According to r²SCAN+rVV10, the GeSe (100)/As₂SO₆ (001) interface has a work of separation of 0.25 J/m², a smallest cross-interface atomic separation of 3.03 Å and an interface dipole barrier of 0.09 eV.
According to r2SCAN meta-GGA, the (001) face of TiTaCu (P4/nmm, tetragonal) has a workfunction of 4.4 eV.
At the r2SCAN meta-GGA level, Ta₆NiAu (Pm3̄, cubic) shows an unscreened Drude ħω_p of 3.92 eV, a lowest-energy plasmon of 20.38 eV, a negative of the ratio of the real to the imaginary part of the permittivity at 633 nm of 0.02, a solar absorptance of an opaque sample of 34 %, a luminous transmittance of a 10 nm thick film of 12 % and a mean imaginary part of the interband dielectric function from 800 to 2500 nm of 59.
According to r2SCAN meta-GGA, Fe3Al4 (I4/mmm) has a bulk modulus K of 140 GPa.
At the DFT (PBEsol) level, Ni₂B (I4/mcm, tetragonal) (+2.4% strain applied along the [001] axis) shows an average volume per atom of 9 Å³/atom. Experimentally, unstrained Ni2B (I4/mcm) has a volume of 8.82 Å³/atom (diffraction).
According to SevenNet-l3i5 (machine-learned potential), HfNb₂C₃ (P3̄m1, trigonal) has a min. optical phonon freq. at Γ (imag. as negative) of 109.6 cm-1.
According to r2SCAN meta-GGA, TaNb2Mo3 (P-3m1) has a density of 10.87 g/cm^3, a decomposition energy (negative if stable) of 3 meV atom⁻¹, an E_coh of 6.44 eV/atom and a density of states at the Fermi level of 0.54 per eV per atom.
According to r2SCAN meta-GGA, AgAu₄Zn₃ (P4/mmm, tetragonal) has a reflectivity (450 nm) of 67 %, a reflectivity (550 nm) of 73 %, a reflectivity (633 nm) of 81 % and a reflectivity (650 nm) of 83 %.
According to r²SCAN shifted to the HSE06 gap, CaAsO₂Br (P2₁/m, monoclinic) has an absorption threshold for vertical transitions at α = 1 μm⁻¹ of 5.12 eV, a calculated offset of the absorption onset above the band gap of 0.58 eV, an absorption threshold for vertical transitions at α = 10 μm⁻¹ of 5.25 eV, an absorption coefficient at 589 nm from direct transitions of 0.00 per μm and a η_max of an ideal 0.5 μm thick solar cell (direct transitions only) of 0.0 %.
According to PET-OMAD-S+D3(BJ) (machine-learned potential), Ca2SCl2 (P-3m1) has a min. optical phonon freq. at Γ (imag. as negative) of 98.43 cm-1, an orientation-averaged phonon thermal conductivity at 300 K of 5.264 W m-1 K-1, an in-plane (⊥ c) lattice thermal conductivity at 300 K of 6.983 W m-1 K-1, a c-axis lattice thermal conductivity at 300 K of 1.827 W m-1 K-1 and a Tr(κ_L)/3 at 300 K with zero isotopic mass variance of 5.377 W m-1 K-1.
At the HSE06 hybrid DFT level, V4WC4 (I4/m) shows a D(E) averaged from about 0.2 eV below to about 0.2 eV above E_F of 0.353 states/eV per atom.
At the r2SCAN meta-GGA level, ScAlTeO₆ (P3̄1c, trigonal) shows a hole effective mass in the ab plane of 5.9 m0 and an effective mass of holes in the c direction of 1.9 m0.